DFT results

| Formula | Space group | System | Functional | Remark | Result | experiment |
|---|---|---|---|---|---|---|
| Hf2Zr2S4TeSe3 | - | sheet | GGA-PBE | - | mean nearest-neighbor separation 2.615 Å; vertical height h between the lowest and highest atoms 3.530 Å; unit-cell edge length a 7.513 Å; unit-cell parameter b 12.97 Å; average nearest-neighbor distance around Se (CN = 3) 2.689 Å; average nearest-neighbor distance around Te (CN = 3) 2.914 Å | - |
| TlBiCl2F2 | R-3m | - | r²SCAN | - | ΔEf -1.78 eV atom⁻¹ | - |
| YSnTe2Se2 | P4/nmm | - | r2SCAN+rVV10 | - | α_sol (flat surface) 48 %; −ε1/ε2 at 633 nm 0.00; R(633 nm) 40 %; light transmittance τv of a layer of thickness 10 nm under daylight illumination 33 %; variation of reflectance R with polarisation at 633 nm 15 points; second-largest principal plasma energy ħω_p as a fraction of the largest 1 | - |
| monoclinic Na3Sc2(PO4)3 | C2/c | - | r²SCAN | - | density 2.91 g cm⁻³; energy above the convex hull of competing phases -4 meV/atom; atomisation energy per atom 5.65 eV atom⁻¹ | Na3Sc2(PO4)3 (monoclinic): density 2.81 g/cm³ |
| Tl12V4As2O21 | P-31m | - | r²SCAN | - | density 7.35 g cm⁻³; energy above the convex hull of competing phases 6 meV/atom; atomisation energy per atom 4.44 eV atom⁻¹ | - |
| B2 AgCd | - | - | r²SCAN | without LO-TO splitting | maximum zone-center phonon frequency (no LO-TO splitting) 130 1/cm | - |
| ruthenium (Ru) | - | under an applied pressure of 6 GPa | EAM (force field) | - | average volume per atom 13.4 Å^3/atom | Ru (P63/mmc) at ambient pressure: volume 13.57 Å³/atom (diffraction) |
| cobalt trifluoride (CoF3) | C222_1 | - | r2SCAN+U | - | density 4.25 g cm⁻³; energy above the convex hull of competing phases 14 meV/atom | CoF3 (R-3c): density 3.89 g/cm³ (293 K) |
| Li2SeI6 | C2/m | - | r²SCAN | - | r2SCAN electronic dielectric constant 7.30 | - |
| ZrAsBr | Pmmn | - | r2SCAN+D4 | - | minimum splitting between the top two valence bands near the VBM 0.00 eV; mh* along the lightest direction 0.13 m_e; highest hole effective mass in any crystal direction 3.55 m_e; VB1–VB2 splitting at the VBM 0.02 eV; hole effective mass averaged in the layer plane 0.19 m_e | - |
| W4Se7Te | Cm | +0.8% strain applied along the [010] axis | PBE+D3(BJ) | doubtful | CBM effective mass 0.48 m_e | - |
| wurtzite boron phosphide | - | ε = +3% along [0001], all other strain components zero | HSE06@PBE | - | calculated band-gap energy 1.70 eV | unstrained BP (zinc blende, F-43m): band gap 2.0 eV |